Calculated properties

Task: estimate the PBEsol ΔSCF, scaled to measurement result for Ca2SiS4 [P21].
Answer: estimated position of the lowest-energy 4f–5d absorption of trivalent cerium 3.01 eV